Calculations on orthorhombic Al<sub>2</sub>TeO<sub>6</sub> in Pnma with r2SCAN meta-GGA yield a ρ of 5.25 g/cm3, a decomposition energy (negative if stable) of 44 meV/atom and an E<sub>coh</sub> of 5.28 eV/atom.
With HSE06 hybrid DFT, we obtain for monoclinic Zn<sub>8</sub>Sb<sub>15</sub>IF<sub>64</sub> in Cm a calculated band gap of 3.95 eV.
Calculations on CsLuSTe in R3m (on the lattice of CsLaSTe) with GGA-PBEsol yield a softest optical mode frequency at q = 0 (negative if unstable) of 40.15 cm⁻¹, a direction-averaged optical dielectric constant of 5.910, a mean long-wavelength refractive index of 2.431 and a birefringence (n<sub>e</sub> − n<sub>o</sub>) of -0.339.
Calculations on hexagonal Mg<sub>3</sub>Pd<sub>2</sub>PtGa<sub>3</sub> in P-62m with r2SCAN meta-GGA yield a bulk modulus B of 103 GPa.
With r2SCAN meta-GGA, we obtain for monoclinic CdZn<sub>2</sub>O<sub>3</sub> in Cc an average on-site IFC (Cd) of 154 N/m, an average on-site IFC (Zn) of 168 N/m and an average on-site IFC (O) of 186 N/m.
With HSE06 hybrid DFT, we obtain for orthorhombic PdSeS in P2<sub>1</sub>2<sub>1</sub>2<sub>1</sub> a calculated smallest direct gap of 1.54 eV. In experiments on PdSeS (alloy, Pbca), the band gap is 0.65 eV.
Calculations on orthorhombic Pt<sub>3</sub>Se<sub>2</sub> in Pnnm with r2SCAN+rVV10 yield a net magnetization of 0.00 μ_B/atom.
With r2SCAN meta-GGA, we obtain for orthorhombic Ti<sub>3</sub>MnN in Cmcm a rigidity modulus of 72.6 GPa, a modulus of elasticity in tension of 184 GPa, a Poisson's ratio σ of 0.27, a ρ of 5.16 g/cm3, a bulk modulus of 132 GPa and an elastic anisotropy (universal index) of 0.73.
Calculations on rhombohedral Hg<sub>3</sub>TiO<sub>2</sub>F<sub>6</sub> in R-3m with r2SCAN+rVV10 shifted to the HSE06 gap yield a calculated onset energy in excess of the band gap E<sub>g</sub> of 1.60 eV, an E<sub>onset</sub> (direct absorption, α = 10/μm) of 5.02 eV, a direct optical absorption coefficient α at λ = 589 nm of 0.00 per μm and a theoretical maximum power conversion efficiency of a 0.5 μm thick solar cell from direct absorption of 0.2 %.
With r2SCAN meta-GGA, we obtain for monoclinic K<sub>5</sub>Np<sub>2</sub>F<sub>12</sub> in C2/m a shortest Np–F bond length of 2.27 angstrom and a shortest K–F bond length of 2.57 angstrom.
With r2SCAN meta-GGA, we obtain for tetragonal Hf<sub>3</sub>Mn<sub>2</sub>Ni in P4/mmm a ⟨V<sub>Bader</sub>⟩(Hf) of 14.2 Å³, a ⟨V<sub>Bader</sub>⟩(Mn) of 16.8 Å³ and a ⟨V<sub>Bader</sub>⟩(Ni) of 17.3 Å³.
With r2SCAN with HSE06 band edges, we obtain for Ta2AlC on H-terminated diamond(111) (remark: this method failed its lab check) a Schottky barrier Φ<sub>n</sub> of 4.77 eV and a Schottky barrier Φ<sub>p</sub> of 0.52 eV.
With r2SCAN+SOC, we obtain for orthorhombic RbAuTe in Pmma (remark: The undoped crystal's own electrons and holes change the coefficient by 10 μV/K or more up to 10¹⁸ per cm³ at 900 K, and the second set's often at heavier doping and lower temperature too. Those values hang on the gap, and on giving electrons and holes the same relaxation time. r2SCAN usually makes a gap too narrow. HSE06 gives these bands a gap of 1.40 eV) an equilibrium electron-hole pair density of the undoped crystal at 600 K of 1.7e+15 per cm³ and an equilibrium electron-hole pair density of the undoped crystal at 900 K of 1e+17 per cm³.
Calculations on trigonal dilithium hexafluorozirconate with HSEsol yield a calculated smallest direct gap of 9.29 eV.
With r2SCAN+SOC, we obtain for orthorhombic InSbSe<sub>3</sub> in Cmc2<sub>1</sub> (remark: The undoped crystal's own electrons and holes change the coefficient by 10 μV/K or more up to 10¹⁸ per cm³ at 600 K and up to 10¹⁹ at 900 K, and the second set's often at heavier doping and lower temperature too. Those values, of which some even have their sign reversed, hang on the gap, and on giving electrons and holes the same relaxation time. r2SCAN usually makes a gap too narrow. HSE06 gives these bands a gap of 0.58 eV) an intrinsic thermopower at room temperature of -134 uV/K, an intrinsic thermopower at 600 K of -53 uV/K and an intrinsic thermopower at 900 K of -39 uV/K.
Calculations on monoclinic sodium octafluorotantalate in C2/c ((100) biaxial strain, ε<sub>∥</sub> = +2%, ε<sub>⊥</sub> = 0) with r2SCAN meta-GGA yield a calculated min. direct gap of 5.555 eV.